Computed values

Ru2 Ta1 (#62) by r2SCAN meta-GGA → E_above_hull 41 meV/atom, cohesive energy E_c 7.17 eV atom⁻¹, DOS(E_F) 0.62 per eV per atom, bare Sommerfeld coefficient 4.35 mJ/(mol K²), density 14.11 g/cm^3, heat of formation with spin-orbit effects included -0.322 eV atom⁻¹
Ga5 La4 Ni2 (#10) by r2SCAN meta-GGA → E_above_hull 163 meV/atom, cohesive energy E_c 4.09 eV atom⁻¹, DOS(E_F) 0.85 per eV per atom, bare Sommerfeld coefficient 22.0 mJ/(mol K²), density 6.57 g/cm^3
IrGa (C2/m) by r2SCAN meta-GGA → E_above_hull 66 meV/atom, cohesive energy E_c 5.36 eV atom⁻¹, DOS(E_F) 0.67 per eV per atom, bare Sommerfeld coefficient 3.16 mJ/(mol K²), density 15.34 g/cm^3, heat of formation with spin-orbit effects included -0.353 eV atom⁻¹ [lab value: IrGa (Pm-3m): formation enthalpy = -86.6 kJ/mol (298 K, direct synthesis calorimetry)]
Ce1 Fe1 H5 (#71) by r2SCAN meta-GGA → E_above_hull 32 meV/atom, cohesive energy E_c 3.25 eV atom⁻¹, DOS(E_F) 0.42 per eV per atom, bare Sommerfeld coefficient 6.93 mJ/(mol K²), density 5.77 g/cm^3
CaPu2F7 (R-3m) by r2SCAN meta-GGA → E_above_hull 63 meV/atom, cohesive energy E_c 5.48 eV atom⁻¹, DOS(E_F) 0.87 per eV per atom, bare Sommerfeld coefficient 20.5 mJ/(mol K²), density 6.82 g/cm^3, heat of formation with spin-orbit effects included -3.952 eV atom⁻¹
Ir1 Pt5 Zn6 (#10) by r2SCAN meta-GGA → E_above_hull 15 meV/atom, cohesive energy E_c 4.25 eV atom⁻¹, DOS(E_F) 0.25 per eV per atom, bare Sommerfeld coefficient 7.1 mJ/(mol K²), density 15.37 g/cm^3, heat of formation with spin-orbit effects included -0.522 eV atom⁻¹
B2 Fe5 Ti2 V1 (#127) by r2SCAN meta-GGA → E_above_hull 147 meV/atom, cohesive energy E_c 5.28 eV atom⁻¹, DOS(E_F) 0.40 per eV per atom, bare Sommerfeld coefficient 9.5 mJ/(mol K²), density 7.18 g/cm^3
Au1 Ba4 Rh1 (#15) by r²SCAN+rVV10 → E_above_hull 32 meV/atom, cohesive energy E_c 3.45 eV atom⁻¹, DOS(E_F) 0.55 per eV per atom, bare Sommerfeld coefficient 7.80 mJ/(mol K²), density 5.39 g/cm^3, heat of formation with spin-orbit effects included -0.349 eV atom⁻¹
Cr2 Ga4 Hf1 (#139) by r2SCAN meta-GGA → E_above_hull 61 meV/atom, cohesive energy E_c 3.75 eV atom⁻¹, DOS(E_F) 0.24 per eV per atom, bare Sommerfeld coefficient 3.92 mJ/(mol K²), density 8.55 g/cm^3, heat of formation with spin-orbit effects included -0.225 eV atom⁻¹
Pd5 Sb1 Zr1 (#123) by r2SCAN meta-GGA → E_above_hull 29 meV/atom, cohesive energy E_c 4.75 eV atom⁻¹, DOS(E_F) 0.29 per eV per atom, bare Sommerfeld coefficient 4.76 mJ/(mol K²), density 10.1 g/cm^3, heat of formation with spin-orbit effects included -0.640 eV atom⁻¹
Ge1 Mn2 Ni5 (#55) by r2SCAN meta-GGA → E_above_hull 0.0 meV/atom, cohesive energy E_c 4.47 eV atom⁻¹, DOS(E_F) 0.37 per eV per atom, bare Sommerfeld coefficient 6.96 mJ/(mol K²), density 8.50 g/cm^3
Ni8Pt2Ge (C2/m) by r2SCAN meta-GGA → E_above_hull 39 meV/atom, cohesive energy E_c 4.88 eV atom⁻¹, DOS(E_F) 1.00 per eV per atom, bare Sommerfeld coefficient 26.0 mJ/(mol K²), density 12.04 g/cm^3, heat of formation with spin-orbit effects included -0.110 eV atom⁻¹
Ba2 N1 Pt1 Sb1 (#123) by r²SCAN+rVV10 → E_above_hull 73 meV/atom, cohesive energy E_c 4.57 eV atom⁻¹, DOS(E_F) 0.26 per eV per atom, bare Sommerfeld coefficient 3.00 mJ/(mol K²), density 7.35 g/cm^3, heat of formation with spin-orbit effects included -0.931 eV atom⁻¹
Mo1 Ta3 Zr2 (#166) by r2SCAN meta-GGA → E_above_hull 45 meV/atom, cohesive energy E_c 6.85 eV atom⁻¹, DOS(E_F) 1.25 per eV per atom, bare Sommerfeld coefficient 17.70 mJ/(mol K²), density 11.53 g/cm^3, heat of formation with spin-orbit effects included -0.044 eV atom⁻¹
Ag1 In3 Y2 (#69) by r2SCAN meta-GGA → E_above_hull 32 meV/atom, cohesive energy E_c 3.59 eV atom⁻¹, DOS(E_F) 0.52 per eV per atom, bare Sommerfeld coefficient 7.32 mJ/(mol K²), density 7.14 g/cm^3
ZrCoPt2 (P4/mmm) by r2SCAN meta-GGA → E_above_hull 51 meV/atom, cohesive energy E_c 6.26 eV atom⁻¹, DOS(E_F) 0.26 per eV per atom, bare Sommerfeld coefficient 2.44 mJ/(mol K²), density 14.62 g/cm^3, heat of formation with spin-orbit effects included -0.800 eV atom⁻¹
Ag2 As1 Ba8 (#8) by r2SCAN meta-GGA → E_above_hull 69 meV/atom, cohesive energy E_c 2.60 eV atom⁻¹, DOS(E_F) 0.69 per eV per atom, bare Sommerfeld coefficient 17.8 mJ/(mol K²), density 4.25 g/cm^3
Fe4Co (C2/m) by r2SCAN meta-GGA → E_above_hull 26 meV/atom, cohesive energy E_c 4.76 eV atom⁻¹, DOS(E_F) 0.44 per eV per atom, bare Sommerfeld coefficient 5.15 mJ/(mol K²), density 8.14 g/cm^3
Ba2 La1 Se4 Y1 (#10) by r²SCAN+rVV10 → E_above_hull 28 meV/atom, cohesive energy E_c 5.23 eV atom⁻¹, DOS(E_F) 0.40 per eV per atom, bare Sommerfeld coefficient 7.60 mJ/(mol K²), density 5.65 g/cm^3
Au1 Bi4 Pd3 Sr2 (#115) by r²SCAN+rVV10 → E_above_hull 41 meV/atom, cohesive energy E_c 3.71 eV atom⁻¹, DOS(E_F) 0.41 per eV per atom, bare Sommerfeld coefficient 9.7 mJ/(mol K²), density 9.88 g/cm^3, heat of formation with spin-orbit effects included -0.546 eV atom⁻¹
In1 S2 Se3 Y6 (#12) by r2SCAN meta-GGA → E_above_hull 48 meV/atom, cohesive energy E_c 5.22 eV atom⁻¹, DOS(E_F) 0.44 per eV per atom, bare Sommerfeld coefficient 12.4 mJ/(mol K²), density 5.46 g/cm^3
Ga21 Ni10 Y4 (#12) by r2SCAN meta-GGA → E_above_hull 18 meV/atom, cohesive energy E_c 4.03 eV atom⁻¹, DOS(E_F) 0.28 per eV per atom, bare Sommerfeld coefficient 23.5 mJ/(mol K²), density 7.56 g/cm^3
Al3 Cu1 Sc2 (#25) by r2SCAN meta-GGA → E_above_hull 51 meV/atom, cohesive energy E_c 4.25 eV atom⁻¹, DOS(E_F) 0.59 per eV per atom, bare Sommerfeld coefficient 8.40 mJ/(mol K²), density 3.68 g/cm^3
Nb2 Ni1 Se4 Te2 (#12) by r²SCAN+rVV10 → E_above_hull 121 meV/atom, cohesive energy E_c 4.44 eV atom⁻¹, DOS(E_F) 0.25 per eV per atom, bare Sommerfeld coefficient 5.22 mJ/(mol K²), density 6.26 g/cm^3, heat of formation with spin-orbit effects included -0.632 eV atom⁻¹
Al2 Co1 Cu3 Hf2 (#156) by r2SCAN meta-GGA → E_above_hull 47 meV/atom, cohesive energy E_c 4.91 eV atom⁻¹, DOS(E_F) 0.45 per eV per atom, bare Sommerfeld coefficient 8.48 mJ/(mol K²), density 9.25 g/cm^3, heat of formation with spin-orbit effects included -0.373 eV atom⁻¹
Ca2 In1 Ir1 N1 (#123) by r2SCAN meta-GGA → E_above_hull 83 meV/atom, cohesive energy E_c 4.35 eV atom⁻¹, DOS(E_F) 0.52 per eV per atom, bare Sommerfeld coefficient 6.05 mJ/(mol K²), density 6.69 g/cm^3, heat of formation with spin-orbit effects included -0.654 eV atom⁻¹
Ti1 Zn6 Zr2 (#191) by r2SCAN meta-GGA → E_above_hull 61 meV/atom, cohesive energy E_c 3.05 eV atom⁻¹, DOS(E_F) 0.68 per eV per atom, bare Sommerfeld coefficient 14.49 mJ/(mol K²), density 7.02 g/cm^3
Nb1 V1 W1 (#129) by r2SCAN meta-GGA → E_above_hull 79 meV/atom, cohesive energy E_c 6.36 eV atom⁻¹, DOS(E_F) 1.07 per eV per atom, bare Sommerfeld coefficient 7.56 mJ/(mol K²), density 11.57 g/cm^3, heat of formation with spin-orbit effects included 0.007 eV atom⁻¹
La2Mg3Co2Al (Cm) by r2SCAN meta-GGA → E_above_hull 122 meV/atom, cohesive energy E_c 3.36 eV atom⁻¹, DOS(E_F) 0.63 per eV per atom, bare Sommerfeld coefficient 11.84 mJ/(mol K²), density 4.85 g/cm^3
In1 Y1 Zn1 (#44) by r2SCAN meta-GGA → E_above_hull 44 meV/atom, cohesive energy E_c 3.21 eV atom⁻¹, DOS(E_F) 0.46 per eV per atom, bare Sommerfeld coefficient 3.24 mJ/(mol K²), density 6.56 g/cm^3
La5 Pt1 Sb2 (#55) by r²SCAN+rVV10 → E_above_hull 6 meV/atom, cohesive energy E_c 5.24 eV atom⁻¹, DOS(E_F) 0.70 per eV per atom, bare Sommerfeld coefficient 13.28 mJ/(mol K²), density 7.45 g/cm^3, heat of formation with spin-orbit effects included -1.132 eV atom⁻¹
BaYb2Se4 (Pnma) by r²SCAN+rVV10 → E_above_hull 5 meV/atom, cohesive energy E_c 4.57 eV atom⁻¹, DOS(E_F) 0.94 per eV per atom, bare Sommerfeld coefficient 15.54 mJ/(mol K²), density 6.77 g/cm^3, heat of formation with spin-orbit effects included -2.094 eV atom⁻¹ [lab value: density = 6.83 g/cm³ (CaFe2O4 type, pycnometric)]